DFT results

compound & space group & case & theory & remark & electronic heat capacity coefficient γ [mJ/(mol K²)] & experiment \\
\hline
Zr6MnSn2 & P-62m & at 6 GPa & PBEsol+DMFT & - & 27.234 & - \\
FeNiGe & P63/mmc & - & PBEsol+DMFT & not the ground state & 65.31 & - \\
In2PtRhBa & P4/nmm & - & PBEsol+DMFT & - & 5.170 & - \\
delafossite CoPdO2 & - & -1.2% biaxial strain in the (0001) plane & PBEsol+DMFT & - & 1.348 & unstrained CoPdO2 (R-3m): Sommerfeld coefficient 1.28 mJ/(mol K²) \\
HfZrMoGa & P4mm & - & PBEsol+DMFT & - & 5.956 & - \\
V4CoTiHf2Ge4 & Amm2 & at 10 GPa & PBEsol+DMFT & - & 18.13 & - \\
ZrV4 & I4/m & - & PBEsol+DMFT & - & 26.460 & - \\
Ta3VTi2Ge3 & Amm2 & - & PBEsol+DMFT & - & 19.908 & - \\
Ni2AgCuIn2 & P3m1 & - & PBEsol+DMFT & - & 7.806 & - \\
Mn6CoNi & P-6m2 & 2 + 2 superlattice & PBEsol+DMFT & - & 41.736 & - \\
Pd2Nb5 & I4/mmm & - & PBEsol+DMFT & - & 17.115 & - \\
ruthenium dinitride (RuN2) & Pnnm & - & PBEsol+DMFT & - & 3.942 & - \\
Cu2LuO4 & I4_1/a & -2% uniaxial strain along [001] & PBEsol+DMFT & - & 21.924 & - \\
Al5Cu2Ag2Ni & Cm & - & PBEsol+DMFT & - & 5.74 & - \\
GaRhLi2 & F-43m & - & PBEsol+DMFT & - & 3.148 & - \\
Sn2VTiS8 & P2/m & +1% biaxial strain in the (001) plane & PBEsol+DMFT & - & 33.14 & - \\